Computed values

Compound, Space group, System, measured, Method, Remark, Result
C8H5ClO3, P2_1/c, -, -, r2SCAN+rVV10 shifted to the HSE06 gap, -, "b-axis refractive index at 589 nm 1.79; refractive index at 589 nm approximately along c* 2.04; n (λ = 589 nm, E at 4° to a) 2.08"
Zn3PuAs3, R-3, -, -, r2SCAN, -, atomic volume 21.8 Å³/atom
BiZn4Au5, P4/mmm, -, -, r2SCAN, -, density of states at the Fermi energy 0.25 per eV per atom
Na3B3O8H4, Cc, electrons as charge carriers, -, HSE06 with spin–orbit coupling, -, Seebeck coefficient S at T = 900 K and doping concentration 1e+18 cm⁻³ -560 uV/K; Seebeck coefficient S at T = 900 K and doping concentration 1e+19 cm⁻³ -363 uV/K; Seebeck coefficient S at T = 900 K and doping concentration 1e+20 cm⁻³ -177 uV/K
NbCuGa2, P4/mmm, -, -, r2SCAN, -, 1D u_rms(Nb) at 0 K 0.033 Å; 1D u_rms(Cu) at 0 K 0.046 Å; 1D u_rms(Ga) at 0 K 0.040 Å
BiFeO3, Pm, -, "BiFeO3 (R3c): Néel temperature 370 °C (G-type); BiFeO3 (R3c): highest magnon energy 72.5 meV (at 5 K, by inelastic neutron scattering, on co-aligned single crystals)", r2SCAN, -, antiferromagnetic-to-paramagnetic transition temperature 427 K; magnetic transition temperature from mean-field theory (MFT) 720 K; θCW -818 K; spin wave (SW) bandwidth WSW 79 meV; largest spin-wave velocity 32 km s⁻¹; minimum spin-wave velocity 12 km s⁻¹
In2SrSe2S2, Cccm, absolute temperature 600 K, -, r2SCAN+rVV10, -, upper cut-off frequency enclosing 50% of the integrated spectral thermal conductivity κ(ω) for 100 nm grains 39 cm^-1; upper cut-off frequency enclosing 90% of the integrated spectral thermal conductivity κ(ω) for 100 nm grains 111 cm^-1
CuNiCo, P4/nmm, -, -, r2SCAN, -, maximum ρλ over the transport axes 9.43 ×10⁻¹⁶ Ω m²; charge-current spin polarization Pj 53 %
non-crystalline Zn-Sn-Zr-O (cation ratio Zn:Sn:Zr = 75:16:9), -, -, -, r2SCAN, a learned potential made the glass, static dielectric constant 15.230
SrAu2Zn2, I4/mmm, -, -, MACE-MPA-0 (machine-learned potential), -, lowest optical phonon frequency at Γ (imaginary shown as negative) 51.27 cm^-1
IrYGe2, Immm, -, -, r2SCAN with spin–orbit coupling, "The undoped crystal's own electrons and holes change the coefficient by 10 μV/K or more up to 10²¹ per cm³ at 300 K, up to 10²¹ at 600 K and up to 10²¹ at 900 K, and the second set's often at heavier doping and lower temperature too. Those values, of which some even have their sign reversed, hang on the overlap, and on giving electrons and holes the same relaxation time. HSE06 gives these bands no gap", ratio of electrical conductivity to relaxation time at 300 K without doping 180 ×10¹⁸ per Ω m s; ratio of electrical conductivity to relaxation time at 600 K without doping 180 ×10¹⁸ per Ω m s; ratio of electrical conductivity to relaxation time at 900 K without doping 180 ×10¹⁸ per Ω m s
CoAcH6, R-3m, -, -, r2SCAN, -, energy offset between the first and second valence bands 0.06 eV
Ir4Eu3Ge4, I-43m, -, -, r2SCAN, -, Bader volume averaged over Eu sites 20.0 Å^3; Bader volume averaged over Ir sites 22.7 Å^3; Bader volume averaged over Ge sites 18.3 Å^3
TaZr3N4, R-3m, -, -, r2SCAN, -, per-atom electron population of the occupied Zr(4d) states 2.5; barycentre of the filled part of the Zr 4d band referenced to the Fermi energy -4.37 eV; per-atom electron population of the occupied Ta(5d) states 3.3; barycentre of the filled part of the Ta 5d band referenced to the Fermi energy -4.61 eV; per-atom electron population of the occupied N(2p) states 4.1; barycentre of the filled part of the N 2p band referenced to the Fermi energy -5.77 eV
Ni4SrO8, R-3m, (01-18) slab, -, r2SCAN+U+rVV10, -, γ_surf 1.01 J/m^2
ScRb3Cl6, Fm-3m, hole-type charge carriers, -, r2SCAN with spin–orbit coupling, -, highest power factor normalised by the relaxation time at 300 K 18 ×10¹⁰ W/(m K² s); highest power factor normalised by the relaxation time at 600 K 22 ×10¹⁰ W/(m K² s); highest power factor normalised by the relaxation time at 900 K 22 ×10¹⁰ W/(m K² s)